Simulation summary

Calculations on Tb2B2C3 in Cmmm with DFT (r2SCAN) yield an atomic volume of 12 Å3/atom. With DFT (r2SCAN), we obtain for ThCr2Si2-type YIr2Si2 an atomic volume of 16 Å3/atom. Experiment gives YIr2Si2 (P4/nmm) a volume of 16.12 Å³/atom (293 K, diffraction). With r2SCAN+rVV10, we obtain for CuPtMo2S6 in P312 an atomic volume of 18 Å3/atom. Calculations on barium lead tungsten oxide (BaPbWO6) in #149 with DFT-PBEsol yield an atomic volume of 16 Å3/atom. Calculations on strontium gold arsenide (SrAuAs) in #187 (under biaxial strain of +2.4% in the (0001) plane) with TM yield an atomic volume of 25 Å3/atom. With DFT-PBEsol, we obtain for zinc tin arsenide (ZnSnAs2) in #160 an atomic volume of 25 Å3/atom. Measurements on ZnSnAs2 (I-42d) find a volume of 25.04 Å³/atom (diffraction). With DFT (r2SCAN), we obtain for LaPdAl3 intermetallic in #107 an atomic volume of 20 Å3/atom. With EAM (force field), we obtain for Ag4Al intermetallic in #87 an atomic volume of 17 Å3/atom. Calculations on HfCo4Ga3 intermetallic in #139 with PET-OMat-S (machine-learned potential) yield an atomic volume of 13 Å3/atom. With DFT (r2SCAN), we obtain for Fe2IrPt5 intermetallic in #55 an atomic volume of 14 Å3/atom. Calculations on Mo2N in I41/amd with r2SCAN+D3 yield an atomic volume of 12 Å3/atom. As measured, it has a volume of 11.76 Å³/atom (diffraction). Calculations on lithium barium ruthenium oxide (LiBa2RuO6) in #225 with DFT (LDA) yield an atomic volume of 12 Å3/atom.